Simulation summary

Within M08-HX, NaAg3ZrSe4 (P-43m) (+2% biaxial strain in the (111) plane, other dimensions held) is found to have a calculated lowest direct band-gap energy E_dir of 4.909 eV.

Sr2Mg3Al (P63/mmc) was studied in r2SCAN+rVV10, where its elongation of the Wulff polyhedron equals 1, its degree of flatness of the equilibrium particle shape equals 1.04, its fraction of the Wulff shape covered by the predominant {hkl} family equals 31 %, its average surface energy γ_avg of the Wulff particle equals 0.778 J m⁻², its energy of formation for a particle 5 nanometres in size equals 0.028 eV atom⁻¹ and its sphericity of the Wulff shape equals 0.98.

La2NiGa (Amm2) (on the lattice of La2PtGa) was studied in GGA-PBEsol, where its DOS within ~0.2 eV of EF equals 1.332 states/eV per atom, its average Fermi velocity equals 1.880 10⁵ m/s, its directionally averaged bare plasma frequency equals 2.596 eV and its orientationally averaged ρλ figure of merit equals 16.64 10⁻¹⁶ Ω m².

Ag3Cu3P2S8 (P1) was studied in r²SCAN (remark: signs depend on the cell's orientation), where its EO coefficient r11 equals -2.25 pm/V, its EO coefficient r21 equals 1.90 pm/V, its EO coefficient r62 equals 1.56 pm/V, its EO coefficient r31 equals 1.35 pm/V, its EO coefficient r53 equals 1.23 pm/V and its EO coefficient r51 equals -0.74 pm/V.

non-crystalline In0.54Sn0.3Zn0.16Ox was studied in r2SCAN+rVV10 (remark: a learned potential made the glass), where its average BEC of In equals 3.29 e, its average BEC of O equals -2.12 e, its average BEC of Sn equals 4.00 e and its average BEC of Zn equals 2.19 e.

Within PET-MAD-S 1.6 (machine-learned potential), a neutral Rb-on-Fr antisite in Fr2RbNbTe4 (I-42m) (32-atom cell, from the pure elements) is found to have an E_f of -0.1 eV.

Within r²SCAN, the (110) GdCu2O4 surface (C2/c) (a half-occupied layer of Cu termination above GdO, from the bulk band edges) is found to have a surface electron affinity (EA) of 4.9 eV.

Within r2SCAN+rVV10, stannous sulfide (SnS) (P213) is found to have a formation enthalpy of -0.4 eV atom⁻¹. Experiment gives SnS (Pnma) a formation enthalpy of -100 kJ/mol (298 K).

PbSi7C2Ge6 (Imm2) (+1.6% uniaxial strain along [001], other dimensions held) was studied in r²SCAN, where its softest optical mode frequency at q = 0 (negative if unstable) equals 36.96 cm-1.

TaOSCl7 (Pnma) was studied in r2SCAN+rVV10, where its formation enthalpy equals -1.3 eV atom⁻¹.

Within r²SCAN, ScNbRu2 (Fm-3m) is found to have a Sc 3d electron count per atom (filled states) of 1.8, a DOS-weighted average of E − EF over occupied Sc 3d states of -2.83 eV, a Nb 4d electron count per atom (filled states) of 4.0, a DOS-weighted average of E − EF over occupied Nb 4d states of -3.19 eV, a Ru 4d electron count per atom (filled states) of 7.4 and a DOS-weighted average of E − EF over occupied Ru 4d states of -2.96 eV.

Within r2SCAN+rVV10, stannite Ag2CdSnSe4 is found to have a formation enthalpy of -0.4 eV atom⁻¹. In the lab, Ag2CdSnSe4 (orthorhombic, Cmc21) shows a formation enthalpy of -300.8 kJ/mol (298 K, EMF).

ZnMn2F6 (P42/mnm) was studied in r2SCAN+U, where its net spin moment equals 0.0 μB/atom.

Within HSE06 + spin-orbit coupling, electron transport in antiperovskite Sr3PbO (Pm-3m) is found to have a thermoelectric power (TEP) at 900 K with doping of 1e+18 per cubic centimetre of 40 μV/K, a thermoelectric power (TEP) at 900 K with doping of 1e+19 per cubic centimetre of 10 μV/K and a thermoelectric power (TEP) at 900 K with doping of 1e+20 per cubic centimetre of -122 μV/K.

Li2WS4 (I-42m) was studied in DD-RSH-CAM, where its calculated lowest direct band-gap energy E_dir equals 3.735 eV.

Co3PdSb8 (P2/m) was studied in r²SCAN, where its unscreened free-carrier plasma energy ħω_p equals 3.46 eV, its smallest eigenvalue of the unscreened plasma frequency tensor equals 2.44 eV, its lowest plasmon frequency equals 17.32 eV, its fraction of incident sunlight absorbed by an opaque specimen equals 46 %, its VLT (10 nm film) equals 16 % and its spectral width of the hyperbolic regime equals 0.15 eV.

Sodium at the cadmium position in ordered CdTe0.25Se0.75 (Pmm2) was studied in the study of a defect (r2SCAN+rVV10, against HSE06's band edges, with one trapped carrier's self-interaction removed), where its mid-gap defect formation energy in the most favourable chemical-potential limit equals 0.82 eV.

Within r²SCAN, the (10-12) SrMg2 Laves phase surface is found to have a surface energy per unit area of 0.7 J m⁻².

CaCrAs2 (R-3m) was studied in HSE, where its calculated energy gap equals 0.0 eV.

LaNi2Al5 (Immm) was studied in r²SCAN, where its mean interband ε″ (800–2500 nm) equals 26.

Within r²SCAN, GeSeS (Cc) is found to have a V/N of 28 Å^3/atom.

Mo2Co5Ir (Amm2) was studied in rev-vdW-DF2 (remark: doubtful: it includes the strain energy of another functional's geometry), where its formation enthalpy equals -0.1 eV atom⁻¹.

Within r²SCAN, the (11-1) TiTaB2 surface (P21/m) is found to have a work function φ of 4.7 eV.

KEuPSe4 (P21/m) was studied in r2SCAN+rVV10, where its V/N equals 28 Å^3/atom. In the lab, it shows a volume of 29.30 Å³/atom (173 K, diffraction).

CuGaGeS4 (I-4) was studied in r²SCAN (remark: signs depend on the cell's orientation), where its NLO coefficient d14 equals 22.6 pm/V and its NLO coefficient d31 equals 7.60 pm/V.

η-Ti3NiAl2N was studied in r²SCAN, where its plasma frequency equals 1.6 eV, its rms Fermi velocity √⟨v_F²⟩ equals 0.22 ×10⁶ m/s, its logarithmic average phonon frequency ω_log equals 30 meV, its ħω̄_2 equals 36 meV, its λ⟨(ħω)²⟩ equals 230 meV² and its phonon energy at which the cumulative electron-phonon coupling λ(ω) reaches half its total equals 29 meV.

KTaxNb1−xO3 (x = 0.75)/CaZrO3, (001) orientation, at the in-plane lattice constant of KTa0.75Nb0.25O3 was studied in a dielectric-dependent hybrid + spin-orbit coupling (remark: this method failed a lab check: barrier for electrons), where its conduction band lineup (CaZrO3 measured from KTa0.75Nb0.25O3) equals 2.434 eV.

Within r2SCAN+U, BiNiPtO6 (P42nm) is found to have a bulk elastic modulus of 179 GPa.

PdCu3 (I4/mmm) was studied in HSE, where its calculated energy gap equals 0.0 eV. In experiments on PdCu3 (Fm-3m), the band gap is 0 eV (a metal, no gap).

delta′-NbN (P63/mmc) (-0.5% biaxial strain in the (11-20) plane) was studied in PET-OMat-S (machine-learned potential), where its E_strain equals 1.114 meV/atom and its average of the two in-plane principal stresses (tension taken as positive) equals -3.198 GPa.

Within r2SCAN+rVV10, lead monotelluride (PbTe) (I4/mmm) is found to have a minimum lead–tellurium bond distance d_min of 2.98 Å.

BaSc2Ni9 (R-3m) was studied in SOGGA, where its DOS within ~0.4 eV of EF equals 1.077 states/eV per atom, its DOS spin polarization near EF equals -4.98 % and its maximum local spin moment equals 0.060 μB.